Calculated properties

| crystal | symmetry | case | method | remark | result | lab value |
|---|---|---|---|---|---|---|
| Mg2Cu3Bi | R-3m | - | hybrid DFT (HSE06) | - | lowest zone-centre optic mode frequency (negative when imaginary) 55.89 cm-1 | - |
| disodium ditungstate (Na2W2O7) | Cmce | - | hybrid DFT (HSE06) | - | unit-cell parameter a 7.212 angstrom; b-axis length 11.989 angstrom; lattice parameter c 14.902 angstrom | a = 7.216, b = 11.899, c = 14.716 Å (diffraction, on the paper's own axes) |
| ordered WSe0.5S1.5 | Pm | holes in the valence band | HSE06 + SOC | - | maximum PF/τ at 300 K with a Seebeck coefficient of at least 100 μV/K in magnitude 3.4 ×10¹⁰ W/(m K² s); maximum PF/τ at 600 K with a Seebeck coefficient of at least 100 μV/K in magnitude 11 ×10¹⁰ W/(m K² s); maximum PF/τ at 900 K with a Seebeck coefficient of at least 100 μV/K in magnitude 30 ×10¹⁰ W/(m K² s) | - |
| VMn | Pm-3m | - | DFT (r2SCAN) | - | average net Bader charge per V atom 0.60 e; average net Bader charge per Mn atom -0.60 e | - |
| Na2RhTeO6 | R3 | - | DFT (r2SCAN) | - | EFG Vzz (Rh) -18.5 ×10²¹ V/m²; electric field gradient asymmetry η at the rhodium nucleus 0.36; EFG Vzz (Te) 6.24 ×10²¹ V/m²; electric field gradient asymmetry η at the tellurium nucleus 0.45 | - |
| NiGe/Ge interface with NiGe(001) ∥ Ge(001) | - | - | DFT (r2SCAN) | an idealized interface; this method failed its lab check | n-type Schottky barrier height 0.38 eV; φB,p -0.03 eV | - |
| Ag2HgGeS2Te2 | Fmm2 | - | PET-OMAD-S (machine-learned potential) | - | B0 50 GPa | - |
| β-niobium hemicarbide | - | - | DFT (r2SCAN) | - | phonon resistivity ρph perpendicular to c at T = 300 K 42.58 μΩ·cm; e-ph resistivity at 300 K (I ∥ c) 30.39 μΩ·cm; EPC constant λ 0.337; electron mean free path at 300 K 5.702 nm | Nb2C (hcp, P63/mmc): resistivity 65 μΩ cm (298 K) |
| Ca3Zn2P4 | C2/m | absolute temperature 300 K | DFT (r2SCAN) | - | third-order anharmonic force in classically sampled thermal configurations as a percent of the harmonic force 21; percent of heat-carrying phonon scattering due to four-phonon processes 6; Wigner coherence term as a percentage of total κL 5 | - |
| Tl3LaSm2S6 | C2/m | - | r2SCAN+rVV10 | - | E_form -1.72 eV atom⁻¹ | - |
| CaZn(CO3)2 | R-3 | holes in the valence band | HSE06 + SOC | - | S (900 K, doping 1e+18 cm⁻³) 858 uV/K; S (900 K, doping 1e+19 cm⁻³) 659 uV/K; S (900 K, doping 1e+20 cm⁻³) 461 uV/K; S (900 K, doping 1e+21 cm⁻³) 264 uV/K | - |
| VFe2Sn3 | Cmmm | - | TM | - | mean density of states in a window of roughly ±0.2 eV centred on EF 0.689 states/eV per atom; spin polarization around the Fermi energy 12.13 %; largest on-site spin moment 2.180 μB | - |
| Cu3POSe3 | Cm | - | DFT (r2SCAN) | - | elastic tensor component C44 34.1 GPa; elastic tensor component C55 29.6 GPa; elastic tensor component C66 12.3 GPa; elastic tensor component C15 -7.0 GPa; elastic tensor component C25 -14.2 GPa; elastic tensor component C35 -9.5 GPa | - |
| La2Pt2SbP | P3m1 | - | HISS | - | mean density of states in a window of roughly ±0.2 eV centred on EF 0.322 states/eV per atom | - |
| Cu2CdGeSeS3 | Cm | (11-2) surface, ending in Se over Ge, from the bulk band edges | hybrid DFT (HSE06) | - | surface ionisation energy 5.68 eV | - |
| Ti2SnO6 | P-31m | - | DFT (r2SCAN) | - | elastic tensor component C11 405 GPa; elastic tensor component C12 158 GPa; elastic tensor component C13 150 GPa; elastic tensor component C33 295 GPa; elastic tensor component C44 132 GPa; elastic tensor component C15 -5.6 GPa | - |
| Si(110) contacted by TiB | - | - | DFT (r2SCAN) | - | interface energy per unit area 1.28 J/m2 | - |
| Ba4IrO6 | R-3c | - | DFT (r2SCAN) | - | mean linear CTE at 300 K 11.9 ppm/°C; mean CLTE, 300 K to 1000 K 12.7 ppm/°C; fully quasi-harmonic thermal expansion coefficient at 300 K 12.7 ppm/°C; thermodynamic Gruneisen parameter (300 K) 1.46; thermal pressure coefficient γV at 300 K 3.0 MPa/K; zero-point volume expansion 0.57 % of volume | - |
| BaPd2S4 | P21/m | Cl on S's site, site 2e at 0.8 0.25 0.51, in the growth that favours it most | r2SCAN with HSE06 band edges | - | defect formation energy at mid-gap 1.32 eV | - |
| V2O2(AsO4) | P212121 | - | r2SCAN+U | - | NV (300 K) 3.4e+20 per cm³; ΔE to next VB (same spin) 0.00 eV; energy distance to the opposite-spin VBM 2.07 eV | - |
| V4CoIr3 | I4/mmm | - | DFT (r2SCAN) | - | ρλ along the worst axis 18.2 ×10⁻¹⁶ Ω m² | - |
| La4Sn2C | I4/mmm | - | hybrid DFT (HSE06) | - | calculated energy band gap 0.00 eV | - |
| MgAl30N32Po | P-43m | no spin | DFT (r2SCAN) | - | theoretical density 3.60 g/cm^3; atomisation energy per atom 5.59 eV atom⁻¹ | - |
| NiCrO4·H2O | C2/c | absolute temperature 300 K | r2SCAN+U | - | phononic part of the thermal conductivity for heat flow along the crystallographic a axis 4.0 W/m-K; lattice thermal conductivity along the b axis 3.8 W/m-K; κ_lat (c axis) 2.8 W/m-K | - |